Calculated properties

Formula, Space group, Case, Theory, Remark, Result, experiment
gamma-MgH2, Pbcn, -, r²SCAN, -, cell volume per atom 10 Å3/atom, MgH2 (P42/mnm): volume 10.27 Å³/atom (diffraction)
Zn3In2O6, P1, -, r²SCAN, -, bulk-to-shear modulus ratio 3.24; longitudinal wave velocity 5.77 km/s; transverse elastic wave velocity v_t 2.70 km/s; average acoustic velocity 3.04 km/s; Debye temperature θ_D 389 K; minimum lattice thermal conductivity 1.1 W m⁻¹ K⁻¹, -
V0.25Ta0.75B2, P6/mmm, configurationally random alloy, r²SCAN, -, mean first-shell distance R for V–B pairs 2.38 Å; mean first-shell distance R for Ta–B pairs 2.41 Å, -
InMnF3, P-1, -, r²SCAN+U+rVV10, -, electron effective mass m_n* (density of states) 0.86 m0; effective conduction band density of states (300 K) 2e+19 cm⁻³; splitting between the lowest CB and the next like-spin CB 0.74 eV; m_h* 1.1 m0; density of states effective mass of holes 3.7 m0; VB effective density of states at room temperature 1.8e+20 cm⁻³, -
SnPd2Y, Fm-3m, external pressure of 10 GPa, PET-OMAD-S (machine-learned potential), -, lowest optical phonon frequency at Γ (imaginary shown as negative) 95.06 cm⁻¹, -
PtRh3Sr2As4, P-4m2, -, r²SCAN, -, ρ × λ (worst axis) 42.3 ×10⁻¹⁶ Ω m², -
Cs6PbS4, P63mc, -, r²SCAN+rVV10, without LO-TO splitting, highest optical phonon frequency at Γ 233 cm⁻¹, -
Mg3HfRh4, P4/mmm, -, r²SCAN, -, principal component of the electric field gradient at the hafnium site 0.58 ×10²¹ V/m²; asymmetry parameter of the electric field gradient at Hf 0.00; absolute value of the nuclear quadrupole coupling constant of hafnium 47.5 MHz; Hf NQR frequency ν_NQR (highest line) 10.2 MHz; principal component of the electric field gradient at the rhodium site -3.29 ×10²¹ V/m²; asymmetry parameter of the electric field gradient at Rh 0.84, -